| crystal | space group | system | functional | remark | result | measured |
|---|---|---|---|---|---|---|
| Y4GeSe3 | Cmmm | - | DFT-r2SCAN | - | nearest-neighbour bond length d(Y–Ge) 2.82 Å; nearest-neighbour bond length d(Y–Se) 2.90 Å | - |
| BaRhInSn | R3m | - | DFT-r2SCAN | metallic, and in good metals electrons carry most of the heat | electronic contribution to the thermal conductivity at 300 K (Wiedemann–Franz law) 14 W m-1 K-1; ratio of bulk to shear moduli (K/G) 2.34; longitudinal speed of sound 3.57 km s⁻¹; shear sound velocity 1.86 km s⁻¹; average elastic wave velocity vm 2.09 km s⁻¹; Debye temperature θD 203 K; minimum lattice thermal conductivity κ_min 0.44 W m-1 K-1 | - |
| MgHg3Te4 | P-43m | - | Boltzmann equation in r²SCAN+rVV10 | - | mean phonon Γ/ω at 300 K (r2SCAN BTE) 10.16 % | - |
| Sr2GaNbO6 | I4/m | O vacancy, site 4e at 0 0 0.25 | DD-RSH-CAM | further charges may be stable | (2+/0) thermodynamic transition level above the valence band edge 4.36 eV; (2+/0) thermodynamic transition level below the conduction band edge 1.76 eV; (0/-) thermodynamic transition level above the valence band edge 4.66 eV; (0/-) thermodynamic transition level below the conduction band edge 1.47 eV; (-/2-) thermodynamic transition level above the valence band edge 5.19 eV; (-/2-) thermodynamic transition level below the conduction band edge 0.93 eV | - |
| AgPtGaO4 | Imma | - | r²SCAN shifted to the HSE06 gap | - | theoretical excess of the optical onset over the energy gap 0.53 eV; direct optical absorption onset E_onset at 10 μm⁻¹ 2.98 eV; direct absorption coefficient at 589 nm 0.00 per μm; limiting efficiency of a 0.5-micrometre-thick solar cell based on the direct absorption spectrum 7.3 % | - |
| film of CaO (100) (Fm-3m) on Pb3O4 (100) (Pbam) | - | - | r²SCAN+rVV10 | - | work of separation per unit area 0.692 J/m2; smallest cross-interface atomic separation 2.40 Å; interfacial dipole -0.623 eV | - |
| InAs3O9 | P-1 | - | derived from HSE06, and from the study of self-trapping (r²SCAN, with the carrier's self-interaction removed), with any spin-orbit correction | - | theoretical energy gap, corrected for any spin-orbit coupling, minus the depth of the self-trapped hole (STH) state measured from the VBM 2.45 eV | - |
| Mg2Ni21P6 | Fm-3m | - | DFT-r2SCAN | - | intraband plasma frequency 2.18 eV; RMS Fermi velocity 2.19 ×10⁵ m/s; product of electrical resistivity ρ and carrier mean free path λ 25.3 ×10⁻¹⁶ Ω m² | - |
| MnPdP | P-62m | parallel spin alignment | AM05 | - | volume per atom 13.2 A^3/atom | - |
| FeIn(BO3)2 | R-3 | - | r²SCAN+U and HSE06 | - | highest polar LO phonon frequency 1391 cm-1 | - |
| In3GaO6 | R-3 | - | DFT-r2SCAN | - | C11 293 GPa; C12 124 GPa; C13 131 GPa; C33 246 GPa; C44 68.9 GPa; C14 -9.9 GPa | - |
| HgIn2O4 | Fd-3m | - | DFT-r2SCAN | - | incompressibility 142 GPa | - |
| CaLaIr4Si4 | P4/mmm | - | DFT-r2SCAN | - | average partial charge on calcium by Bader partitioning 1.41 e; average partial charge on lanthanum by Bader partitioning 1.58 e; average partial charge on iridium by Bader partitioning -1.52 e; average partial charge on silicon by Bader partitioning 0.77 e | - |
| Ca4GeN4 | P21/c | Ca vacancy, site 4e at 0.35 0.66 0.23 | r²SCAN with HSE06 band edges | - | (-/2-) thermodynamic transition level above the valence band edge 1.16 eV; (-/2-) thermodynamic transition level below the conduction band edge 1.30 eV | - |
| YBi(PO4)2 | I-4m2 | - | DFT-r2SCAN | - | bandgap at 300 K computed with the r²SCAN functional 4.67 eV | - |
| K2Pa(PO4)2 | P-3 | - | DFT-r2SCAN | - | magnetic moment 0.08 μB/atom | - |
| C10H14BrN3O2 | Cc | - | r²SCAN+rVV10 | - | effective hole mass along a direction 4° from the a axis 1.6 mₑ; hole effective mass at 4° from the normal to the ab plane 22 mₑ | - |
| cadmium diarsenide | Pna21 | - | r²SCAN+rVV10 | - | ΔEf -0.11 eV per atom | CdAs2 (I4122): formation enthalpy -23.4 kJ/mol (emf of a molten-salt cell) |
| Zn2Si2As3P(101) surface | C2 | - | r²SCAN+rVV10 | - | surface energy γ 0.99 J/m2 | - |
| Rb4PaU3S12 | Im-3m | - | r²SCAN+rVV10 | - | average QTAIM atomic volume of Rb 27.9 Å^3; average QTAIM atomic volume of Pa 18.4 Å^3; average QTAIM atomic volume of U 18.2 Å^3; average QTAIM atomic volume of S 31.5 Å^3 | - |
| RaCo2(PO4)2 | R-3 | - | r²SCAN+U | - | distance to the convex hull 0.0 meV per atom; ρ_calc 5.39 g/cm³; ΔEf with SOC -2.449 eV per atom | - |
| CsN3S2O4 | P21/c | - | DFT-r2SCAN | - | ΔEf -0.77 eV per atom | - |
| Ni3Pt13 | Amm2 | - | DFT-r2SCAN | - | ΔEf -0.06 eV per atom | - |
| LaPd3Al2 | Cmcm | - | DFT-r2SCAN | - | absorptive part of the interband relative permittivity at 0.5 eV 71; absorptive part of the interband relative permittivity at 0.75 eV 48; absorptive part of the interband relative permittivity at 1 eV 38; absorptive part of the interband relative permittivity at 1.25 eV 39; absorptive part of the interband relative permittivity at 1.5 eV 24; absorptive part of the interband relative permittivity at 2 eV 15 | - |
| Ca2TaPt4Ge3 | P-4m2 | - | DFT-r2SCAN | - | volume-normalized absorption cross section of a small nanosphere in water (400–700 nm) 15 μm²/μm³; volume-normalized absorption cross section of a small nanosphere in water (700–1350 nm) 6.9 μm²/μm³ | - |
| WMoBe4 | P-3m1 | - | DFT-r2SCAN | - | average partial charge on tungsten by Bader partitioning -1.74 e; average partial charge on molybdenum by Bader partitioning -0.52 e; average partial charge on beryllium by Bader partitioning 0.56 e | - |
| monoclinic HfO2 | P21/c | Si on Hf's site next to interstitial N | DFT-HSE06 | N_i can rearrange into a lower defect | binding energy of the complex for Fermi level at the host's own trapped hole's level (> 0 is attractive) 2.68 eV; binding energy of the complex for Fermi energy at mid-gap (> 0 is attractive) 1.45 eV; binding energy of the complex for neutral pair from neutral constituents (> 0 is attractive) 1.37 eV | - |
| MgRuSn4 | I4/mcm | - | HSE06 + SOC | - | intrinsic S at T = 300 K (DOS scattering model) 62 uV/K; intrinsic S at T = 600 K (DOS scattering model) 85 uV/K; intrinsic S at T = 900 K (DOS scattering model) 85 uV/K | - |
| BiRhTeO6 | P-31c | - | DFT-r2SCAN | - | number of 6s electrons per bismuth atom in filled states 1.8; occupied Bi 6s band center relative to the valence band maximum -9.15 eV; number of 6p electrons per bismuth atom in filled states 1.2; occupied Bi 6p band center relative to the valence band maximum -5.35 eV; number of 4d electrons per rhodium atom in filled states 7.3; occupied Rh 4d band center relative to the valence band maximum -2.31 eV | - |
| NaAlTi3O8 | Cm | - | DFT-r2SCAN | - | bandgap (r2SCAN, SOC not included) 3.06 eV | - |
| Sr2Nb5O9 | P4/mmm | - | DFT-r2SCAN | - | g(EF) 0.15 per eV per atom | - |
| Ag2Si2O5 | Pbcn | free carriers (electrons) | r²SCAN + SOC | - | Seebeck coefficient at 900 K and a carrier concentration of 1e+18 cm⁻³ -578 uV/K; Seebeck coefficient at 900 K and a carrier concentration of 1e+19 cm⁻³ -381 uV/K; Seebeck coefficient at 900 K and a carrier concentration of 1e+20 cm⁻³ -193 uV/K; Seebeck coefficient at 900 K and a carrier concentration of 1e+21 cm⁻³ -62 uV/K | - |